First-principles data

When CHfNTi (P4/mmm) is calculated with PET-OMAD-S (machine-learned potential), the bulk modulus B0 is 253 GPa.
We ran hybrid DFT (HSE06) on Cu₃H₆Ir (R-3m) and found that its computed band gap Eg is 2.15 eV.
When K2CuSb (Cmcm) is calculated with r2SCAN+rVV10, the average electron effective mass is 0.44 m_e.
When delafossite CuScO2 (R-3m) is calculated with SCAN, the computed band gap Eg is 2.50 eV. Measurements on it find an optical gap of 3.88 eV (3-layer polytype, powder, UV-vis absorption spectra).
When BPd (Pnma) is calculated with DFT (PBEsol), the lowest optical-branch frequency at the BZ center (negative for an imaginary mode) is -137.7 cm⁻¹.
We ran r2SCAN+U on La₂MnO₆V (P2₁/c) and found that its computed Eg^dir is 0.81 eV.
We ran PET-OMat-S (machine-learned potential) on L10 NiCu (P4/mmm) and found that its lowest optical-branch frequency at the BZ center (negative for an imaginary mode) is 198.4 cm⁻¹.
When Cu₃PtTm₂ (R-3m) is calculated with DFT (r2SCAN), the calculated density is 12.13 g/cm3 and the DOS at the Fermi level is 0.53 per eV per atom.
We ran DFT (r2SCAN) on K₂O₆PtRu (Imma) and found that its calculated density is 5.68 g/cm3, its E_coh is 4.23 eV atom⁻¹ and its DOS at the Fermi level is 0.157 per eV per atom.
When TaMoW2 (P4/mmm) is calculated with DFT (PBEsol), the ΔEf is -0.08 eV atom⁻¹.
When palladous bromide (C2/m) is calculated with DFT (r2SCAN), the calculated density is 5.02 g/cm3, the energy above the convex hull of competing phases is 27 meV/atom and the E_coh is 2.66 eV atom⁻¹. When PdBr2 (P21/c) is measured, the cohesive energy is 2.47 eV per atom (heats of formation). When PdBr2 (monoclinic P2_1/c, P21/c) is measured, the density is 5.38 g/cm³.
When a sheet of CdI2-type MgBr2 (P-3m1) (2 layers) is calculated with PBE+D3, the cleavage energy is 0.27 J/m2.
We ran DFT (r2SCAN) on sodium metaantimonate (Imma) and found that its calculated density is 5.60 g/cm3, its energy above the convex hull of competing phases is 62 meV/atom and its E_coh is 4.16 eV atom⁻¹. In experiments on NaSbO3 (brizziite, R-3), the density is 4.95 g/cm³ (calculated from X-ray cell).
We ran DFT (r2SCAN) on IrMg₂Pt₂Zn (P4/mmm) and found that its atomic volume is 14.7 Å^3/atom.
When calcium difluoride (Pnma) is calculated with DFT (r2SCAN), the volumetric lattice heat capacity CV/V at 298 K from r2SCAN harmonic phonons is 2.94 MJ/(m³·K).
When a two-dimensional crystal of AuI₄Tl (P2₁/c) (2 layers) is calculated with HSEsol, the conduction band minimum below the vacuum level is 5.62 eV.